Computed values

When Co(C₁₀H₈N₂)(C₂O₄) (C2, no. 5) is calculated with r2SCAN+rVV10, the monolayer thickness between outermost atomic centers is 4.15 Å, the d_interlayer (bulk) is 5.39 Å and the shortest interatomic distance between layers is 2.25 Å.

When Y₃GdS₆ (P2₁/m, no. 11) is calculated with r2SCAN meta-GGA, the density-of-states mass of conduction electrons is 0.60 m_0, the effective density of states in the conduction band at 300 K is 1.2e+19 per cm³, the energy separation to the next conduction band of the same spin is 0.53 eV, the energy of the opposite-spin conduction band minimum above the CBM is 0.18 eV, the effective mass (holes) is 0.78 m_0 and the m_h* (DOS) is 1.1 m_0.

When amorphous Si56B25Al10Li9 oxide is calculated with r2SCAN+rVV10 (remark: a learned potential made the glass), the specific heat capacity in the harmonic approximation at 100 K is 0.293 J g⁻¹ K⁻¹, the specific heat capacity in the harmonic approximation at 150 K is 0.453 J g⁻¹ K⁻¹, the specific heat capacity in the harmonic approximation at 200 K is 0.589 J g⁻¹ K⁻¹, the specific heat capacity in the harmonic approximation at 250 K is 0.704 J g⁻¹ K⁻¹, the specific heat capacity in the harmonic approximation at 300 K is 0.801 J g⁻¹ K⁻¹ and the specific heat capacity in the harmonic approximation at 400 K is 0.953 J g⁻¹ K⁻¹.

We ran rev-vdW-DF2 on strontium orthovanadate (R3̄m, no. 166) and found that its volume is 14.2 A^3/atom. Measurements on it find a volume of 14.10 Å³/atom (diffraction).

When CaNi4P3 (P4/mmm) is calculated with r2SCAN meta-GGA, the reflectance (λ = 450 nm) is 40 %, the reflectance (λ = 550 nm) is 43 %, the reflectance (λ = 633 nm) is 40 % and the reflectance (λ = 650 nm) is 42 %.

We ran r2SCAN+U on NpLaO₂Cl₂ (P4mm, no. 99) and found that its absolute value of the spin moment μ_S at the Np site (SOC included) is 3.28 Bohr magnetons and its total spin magnetic moment with spin-orbit coupling is 3.88 μB per formula unit.

We ran r2SCAN meta-GGA on LaIrPdSn2 (P4/nmm) and found that its hyperbolic bandwidth is 0.00 eV and its average imaginary part of the interband relative permittivity (800–2500 nm) is 23.

When CrCuSr₂O₃S (Pmmn, no. 59) (90° spin-spiral state) is calculated with HSE06 hybrid DFT, the net magnetization is 0.00 μB/atom.

We ran r2SCAN+U on K2GaPuBr6 (P21/c) and found that its E_hull is 58 meV/atom and its calculated density is 4.08 g/cm^3.

When AlNb4Te8 (R3m) is calculated with r2SCAN+rVV10, the net magnetization is 0.08 μB/atom.

When MnCoSm₂O₆ (P2₁/c, no. 14) is calculated with r2SCAN+U, the density-of-states mass of conduction electrons is 2.4 m_0, the effective density of states in the conduction band at 300 K is 9.5e+19 per cm³, the energy separation to the next conduction band of the same spin is 0.00 eV, the energy of the opposite-spin conduction band minimum above the CBM is 0.91 eV, the effective mass (holes) is 2.6 m_0 and the m_h* (DOS) is 3.0 m_0.

We ran DFT (PBEsol) on GaCs₂F₅ (P4/mmm, no. 123) and found that its wavenumber of the lowest-lying optical phonon at the Brillouin zone centre (negative if imaginary) is 50.56 cm^-1, its mean electronic dielectric constant ε_∞ is 2.156, its orientationally averaged refractive index in the long-wavelength limit is 1.468 and its n_e − n_o is 0.040.

When NpUK₂S₆ (P2₁/c, no. 14) is calculated with r2SCAN+rVV10, the density-of-states mass of conduction electrons is 9.5 m_0, the effective density of states in the conduction band at 300 K is 7.3e+20 per cm³, the energy separation to the next conduction band of the same spin is 0.00 eV, the energy of the opposite-spin conduction band minimum above the CBM is 0.08 eV, the effective mass (holes) is 0.87 m_0 and the m_h* (DOS) is 0.86 m_0.

We ran r2SCAN + SOC on holes in NbV3O10 (P-4m2) and found that its max. power factor/τ (T = 300 K) is 6.2 ×10¹⁰ W/(m K² s), its max. power factor/τ (T = 600 K) is 14 ×10¹⁰ W/(m K² s) and its max. power factor/τ (T = 900 K) is 20 ×10¹⁰ W/(m K² s).

We ran r2SCAN+rVV10 on Ga3AsTeSe2 (Cm) and found that its band gap pressure coefficient is 76.4 meV/GPa, its computed volumetric deformation potential of the energy gap is -3.35 eV, its computed dE_g^dir/d ln V is -3.35 eV and its bulk modulus is 43.8 GPa.

We ran HSE06 hybrid DFT on a random substitutional alloy of GeₓAg₁₋ₓS (x = 0.75) (Pnma, no. 62) (remark: The cell didn't keep the structure that is given, since its atoms moved up to 1.5 Å from their sites and it was strained by 4%, so its values are those of a distorted form) and found that its computed E_gap is 1.28 eV.